Computed values

According to PBE0, ordered Mg₀.₇₅Hg₀.₂₅Se in Cmmm has a calculated energy gap of 1.01 eV.
According to GLLB-SC, tin(II) oxalate in C2/c ((001) in-plane biaxial strain of -1%) has a calculated energy gap of 3.85 eV.
According to r2SCAN meta-GGA, SrHf₂Pt₂ in I4/mmm has a calculated energy gap of 0.00 eV.
According to HSE06 hybrid DFT, the (010) surface of Ca6O5F in C2/m (15.2 Å film) has a calculated energy gap of 0.00 eV.
At the vdW-DF3-opt1 level, ScZrRuAg in P4mm shows a calculated energy gap of 0.00 eV.
According to DFT-LDA, SrCdAsI in R3̄m (cell parameters taken from SrZnAsI) has a calculated energy gap of 1.01 eV.
At the HSE06 hybrid DFT level, GaCrO₃ in C2/c shows a calculated energy gap of 4.66 eV.
According to HSE06 hybrid DFT, Mg₂Cd₂Te₃Se in C2 has a calculated energy gap of 2.32 eV.
At the HSE06 hybrid DFT level, chalcopyrite zinc tin phosphide shows a calculated energy gap of 1.69 eV. Experimentally, ZnSnP2 (I-42d) has a band gap of 1.67 eV (295 K, band-to-band photoluminescence).
At the r2SCAN meta-GGA level, Li2PdRhF8 in Cmmm shows a calculated energy gap of 0.40 eV.
At the HSE06 hybrid DFT level, the (10-10) surface of Y6AlTe2 in P-62m (7.1 Å film) shows a calculated energy gap of 0.00 eV.
According to HSE06 hybrid DFT, Ca₂MnO₃ in I4/mmm has a calculated energy gap of 3.92 eV.
According to r2SCAN meta-GGA, IrPtB in P2₁/m has a calculated energy gap of 0.00 eV.
According to HSE06 hybrid DFT, RbNaTl₂I₄ in P2/m has a calculated energy gap of 3.45 eV.
At the r2SCAN+rVV10 level, P₂S₇ in P1̄ shows a calculated energy gap of 2.03 eV.
At the HSE06 hybrid DFT level, C₁₈H₁₀F₄ in P1̄ shows a calculated energy gap of 3.35 eV.
According to optB88-vdW, Ag₃TiF₇ in R3m (-2% [112̄0] uniaxial strain) has a calculated energy gap of 1.59 eV.
At the HSE06 hybrid DFT level, Ni₃Mo₅Si₆N₁₂F₁₂ in Pm shows a calculated energy gap of 1.89 eV.
At the HSE06 hybrid DFT level, Ag8SF6 in R-3 shows a calculated energy gap of 1.09 eV.
According to HSE06 hybrid DFT, a (0001) slab of MnPt₂Ni₉ (~12 Å thick ({111} of the parent cubic lattice)) has a calculated energy gap of 0.00 eV.
According to HSE06+D3, C20H46N2O2Zn2 in P-1 has a calculated energy gap of 5.16 eV.
According to r2SCAN+rVV10, RbAs in P2₁2₁2₁ has a calculated energy gap of 0.92 eV.
According to HSE06 hybrid DFT, LiTl₂Cr₃F₁₂ in C2 has a calculated energy gap of 4.94 eV.
According to B3LYP, bismuth oxyiodate in Pca2₁ (based on the r²SCAN-rVV10 crystal structure) has a calculated energy gap of 3.96 eV. Measurements on it find an optical gap of 3.27 eV (indirect, hydrothermal photocatalyst powder, UV-vis diffuse reflectance Tauc).
According to r2SCAN+rVV10, a (100)-oriented CaRh₂Ge₂ surface in I4/mmm (film thickness 6.2 Å) has a calculated energy gap of 0.00 eV.
At the DFT (PBEsol) level, a (100)-oriented AcZnAsO surface in P4/nmm (film thickness 8.3 Å) shows a calculated energy gap of 0.98 eV.
According to HSE06 hybrid DFT, CsNaLiH₃ in Cmcm has a calculated energy gap of 3.86 eV.
At the DFT (PBEsol) level, NbCoGa₂ in P4/mmm (-3% [100] uniaxial strain) shows a calculated energy gap of 0.00 eV.
At the r2SCAN+SOC level, Sr₃SeTe₂ in C2/m shows a calculated energy gap of 1.92 eV.
At the HSE06 hybrid DFT level, ordered In₀.₂₅Al₀.₇₅N in Pm ((010) in-plane biaxial strain of -2%) shows a calculated energy gap of 3.68 eV.
According to HSE06 hybrid DFT, Mg2TeI2 in R-3m has a calculated energy gap of 2.32 eV.
At the GW (G0W0@r2SCAN) level, BaGa₂Se₄ in Cccm shows a calculated energy gap of 3.36 eV.